{"formula": "L12 YAl3", "sg": "Pm-3m", "xc": "r2SCAN, harmonic, at constant volume", "harmonic heat capacity at 298 K by r2SCAN [J/(mol K)]": 90.8}
{"formula": "Cr4SnSe8", "sg": "R-3m", "xc": "r2SCAN", "phonon contribution to the entropy (T = 50 K) [J/(mol K)]": 61, "phonon contribution to the entropy (T = 100 K) [J/(mol K)]": 176, "phonon contribution to the entropy (T = 200 K) [J/(mol K)]": 358, "phonon contribution to the entropy (T = 298 K) [J/(mol K)]": 477, "phonon contribution to the entropy (T = 600 K) [J/(mol K)]": 698, "phonon contribution to the entropy (T = 1000 K) [J/(mol K)]": 862}
{"formula": "C7H5CuN3O2", "sg": "Pnma", "xc": "r2SCAN+rVV10", "constant-volume heat capacity at 50 K [J/(mol K)]": 45, "constant-volume heat capacity at 100 K [J/(mol K)]": 90, "constant-volume heat capacity at 200 K [J/(mol K)]": 148, "constant-volume heat capacity at 298 K [J/(mol K)]": 196, "constant-volume heat capacity at 600 K [J/(mol K)]": 302, "constant-volume heat capacity at 1000 K [J/(mol K)]": 367}
{"formula": "ScS", "sg": "P-6m2", "xc": "PET-OMAD-S (machine-learned potential)", "lowest zone-centre optic mode frequency (negative when imaginary) [cm⁻¹]": 306.1, "direction-averaged CLTE at room temperature [ppm/K]": 11.35, "linear thermal expansivity normal to the c-axis at room temperature [ppm/K]": 12.21, "CTE ∥ c at room temperature [ppm/K]": 9.623, "average Grüneisen parameter at room temperature": 1.530, "Cp(300 K) [J/(mol K)]": 45.44}
{"formula": "NbAs", "sg": "I41md", "xc": "PBEsol+DMFT", "electronic specific heat coefficient Cel/T [mJ/(mol K²)]": 0.296, "expt.": "Sommerfeld coefficient = 0.09 mJ/(mol K²) (below 7 K, by thermal relaxation calorimetry, on three single crystals together)"}
{"formula": "Ba2Rh3AuSn4", "sg": "P-4m2", "xc": "r2SCAN", "energy above hull (E_hull) [meV atom⁻¹]": 62, "cohesive energy [eV atom⁻¹]": 4.30, "DOS at EF [per eV per atom]": 0.62, "bare Sommerfeld coefficient [mJ/(mol K²)]": 14.7, "crystallographic density Dx [g/cc]": 8.66, "DFT+SOC formation energy [eV atom⁻¹]": -0.610}
{"formula": "Ba3Zn2Al2", "sg": "Pbcm", "xc": "r2SCAN", "energy above hull (E_hull) [meV atom⁻¹]": 79, "cohesive energy [eV atom⁻¹]": 2.49, "DOS at EF [per eV per atom]": 0.67, "bare Sommerfeld coefficient [mJ/(mol K²)]": 10.99, "crystallographic density Dx [g/cc]": 4.54}
{"formula": "ScMgZn11", "sg": "C2/m", "xc": "r2SCAN", "energy above hull (E_hull) [meV atom⁻¹]": 61, "cohesive energy [eV atom⁻¹]": 1.82, "DOS at EF [per eV per atom]": 0.20, "bare Sommerfeld coefficient [mJ/(mol K²)]": 6.0, "crystallographic density Dx [g/cc]": 6.62}
{"formula": "Ba5P5I3", "sg": "C2/m", "xc": "r2SCAN+rVV10", "energy above hull (E_hull) [meV atom⁻¹]": 0.0, "cohesive energy [eV atom⁻¹]": 4.07, "DOS at EF [per eV per atom]": 0.14, "bare Sommerfeld coefficient [mJ/(mol K²)]": 4.3, "crystallographic density Dx [g/cc]": 4.45, "DFT+SOC formation energy [eV atom⁻¹]": -1.505}
{"formula": "TaWCr2", "sg": "Fm-3m", "xc": "PBEsol", "lowest zone-centre optic mode frequency (negative when imaginary) [cm⁻¹]": 177.5, "direction-averaged CLTE at room temperature [ppm/K]": 5.424, "average Grüneisen parameter at room temperature": 1.591, "Cp(300 K) [J/(mol K)]": 93.44, "standard entropy at 298.15 K [J/(mol K)]": 111.96}
{"formula": "PtPd2Te3Se3", "sg": "R3", "xc": "PBEsol+DMFT", "electronic specific heat coefficient Cel/T [mJ/(mol K²)]": 9.432}
{"formula": "Ba4YCu3O9", "sg": "Pm-3n", "xc": "r2SCAN", "energy above hull (E_hull) [meV atom⁻¹]": 0.0, "cohesive energy [eV atom⁻¹]": 5.18, "DOS at EF [per eV per atom]": 0.09, "bare Sommerfeld coefficient [mJ/(mol K²)]": 3.7, "crystallographic density Dx [g/cc]": 6.15}
{"formula": "Hf2ZrNbN4(11-20) surface", "sg": "R-3m", "case": "6.3 Å film", "xc": "PBEsol+DMFT", "electronic specific heat coefficient Cel/T [mJ/(mol K²)]": 11.320}
{"formula": "Sc2Nb3Ge4", "sg": "P21/c", "xc": "r2SCAN", "energy above hull (E_hull) [meV atom⁻¹]": 8, "cohesive energy [eV atom⁻¹]": 5.54, "DOS at EF [per eV per atom]": 0.43, "bare Sommerfeld coefficient [mJ/(mol K²)]": 9.18, "crystallographic density Dx [g/cc]": 6.90}
{"formula": "LaRuGeN", "sg": "P4/nmm", "xc": "r2SCAN", "energy above hull (E_hull) [meV atom⁻¹]": 1, "cohesive energy [eV atom⁻¹]": 5.63, "DOS at EF [per eV per atom]": 0.32, "bare Sommerfeld coefficient [mJ/(mol K²)]": 3.04, "crystallographic density Dx [g/cc]": 7.78}
{"formula": "CaTi4S8", "sg": "C2/m", "xc": "r2SCAN", "energy above hull (E_hull) [meV atom⁻¹]": 6, "cohesive energy [eV atom⁻¹]": 5.12, "DOS at EF [per eV per atom]": 0.48, "bare Sommerfeld coefficient [mJ/(mol K²)]": 14.7, "crystallographic density Dx [g/cc]": 2.90}
{"formula": "Ni2AuZn", "sg": "P4/mmm", "xc": "PBEsol+DMFT", "electronic specific heat coefficient Cel/T [mJ/(mol K²)]": 23.380}
{"formula": "MgGa6Al", "sg": "P4/mmm", "xc": "r2SCAN", "energy above hull (E_hull) [meV atom⁻¹]": 84, "cohesive energy [eV atom⁻¹]": 2.77, "DOS at EF [per eV per atom]": 0.33, "bare Sommerfeld coefficient [mJ/(mol K²)]": 6.24, "crystallographic density Dx [g/cc]": 5.14}
{"formula": "La2Cu3AuAl4", "sg": "P-4m2", "xc": "r2SCAN", "energy above hull (E_hull) [meV atom⁻¹]": 48, "cohesive energy [eV atom⁻¹]": 4.24, "DOS at EF [per eV per atom]": 0.64, "bare Sommerfeld coefficient [mJ/(mol K²)]": 15.1, "crystallographic density Dx [g/cc]": 6.69, "DFT+SOC formation energy [eV atom⁻¹]": -0.517}
{"formula": "claudetite II (As2O3)", "xc": "r2SCAN+rVV10", "constant-volume heat capacity at 50 K [J/(mol K)]": 24.5, "constant-volume heat capacity at 100 K [J/(mol K)]": 45.5, "constant-volume heat capacity at 200 K [J/(mol K)]": 76.0, "constant-volume heat capacity at 298 K [J/(mol K)]": 94.5, "constant-volume heat capacity at 600 K [J/(mol K)]": 115.0, "constant-volume heat capacity at 1000 K [J/(mol K)]": 121.0, "expt.": "heat capacity = 97 J/(mol K) (claudetite, 298 K)"}
{"formula": "Rb2Cr3MoF12", "sg": "C2/m", "xc": "r2SCAN+U", "energy above hull (E_hull) [meV atom⁻¹]": 64, "DOS at EF [per eV per atom]": 0.05, "bare Sommerfeld coefficient [mJ/(mol K²)]": 2.2, "crystallographic density Dx [g/cc]": 3.72}
{"formula": "Ba2As6O11", "sg": "P1", "xc": "r2SCAN", "phonon contribution to the entropy (T = 50 K) [J/(mol K)]": 68, "phonon contribution to the entropy (T = 100 K) [J/(mol K)]": 175, "phonon contribution to the entropy (T = 200 K) [J/(mol K)]": 355, "phonon contribution to the entropy (T = 298 K) [J/(mol K)]": 494, "phonon contribution to the entropy (T = 600 K) [J/(mol K)]": 783, "phonon contribution to the entropy (T = 1000 K) [J/(mol K)]": 1013}
{"formula": "amorphous In51Si27Ge22 oxide", "xc": "r2SCAN+rVV10", "remark": "a learned potential made the glass", "vibrational entropy at 300 K [k_B per atom]": 2.30, "zero point energy EZP [meV atom⁻¹]": 77.8}
{"formula": "CaNi5B2", "sg": "Immm", "xc": "r2SCAN", "energy above hull (E_hull) [meV atom⁻¹]": 36, "cohesive energy [eV atom⁻¹]": 5.01, "DOS at EF [per eV per atom]": 0.41, "bare Sommerfeld coefficient [mJ/(mol K²)]": 7.76, "crystallographic density Dx [g/cc]": 6.65}